compound & space group & case & method & remark & result & experiment \\
\hline
Ga2 Y1 & P6/mmm & - & DFT (PBEsol) & without LO-TO splitting & highest zone-center phonon 276 cm⁻¹ & - \\
beta-CsCl & - & - & PET-OMAD-S (machine-learned potential) & - & volume 41 Å³ per atom & volume 43.24 Å³/atom (diffraction) \\
Li3SeF & Pm-3m & - & r2SCAN+rVV10 & - & formation energy -2.1 eV per atom & - \\
CrF2 & P21/c & - & PBE0 & - & formation energy -2.8 eV per atom & formation enthalpy -778 kJ/mol (298 K) \\
Co1 Ni1 O4 & P2/m & - & r2SCAN+U & - & formation energy -0.8 eV per atom & - \\
Ta4V2N3 & C2/m & - & DFT (PBEsol) & - & volume 12 Å³ per atom & - \\
Pa1 Rb1 S3 & Pm$\bar{3}$m & - & an optimally tuned hybrid with spin-orbit coupling & - & theoretical band gap 2.1 eV & - \\
zinc-blende ZnSe & F-43m & +1.6% biaxial strain in the (001) plane & DFT (PBE) & - & lowest optical phonon at the zone centre (negative if imaginary) 204.1 cm⁻¹ & - \\
F2 H1 Mg1 Rb1 & P4/mmm & - & r2SCAN, of the electrons alone, at long wavelengths & - & refractive index 1.562; birefringence 0.015 & - \\
Al2 C2 Ta3 Ti1 & P3m1 & - & BLYP & - & density of states within about 0.2 eV of the Fermi level 0.352 states/eV per atom & - \\
La1 O4 U1 & R$\bar{3}$m & - & r2SCAN meta-GGA & - & volume 14 Å³ per atom & - \\
Li2Mn2O3 & I-4m2 & - & HSE06 hybrid DFT & - & theoretical band gap 3.1 eV & - \\
Eu8O9Br2 & P-3m1 & - & DFT (PBE) & - & magnetic moment 0.0 μB per atom & - \\
UPSe & P4/nmm & - & r2SCAN+rVV10 & - & density 8.98 g/cm³; energy above competing phases -49 meV/atom; cohesive energy 5.38 eV/atom; states at Fermi level 0.63 per eV per atom & - \\
B2 K2 O6 Sn1 & R$\bar{3}$m & - & HSE06 hybrid DFT & - & theoretical band gap 4.3 eV & - \\
ordered Na$_{0.5}$Li$_{0.5}$VO$_3$ & C2 & no spin & r2SCAN meta-GGA & - & formation energy -2.5 eV per atom & - \\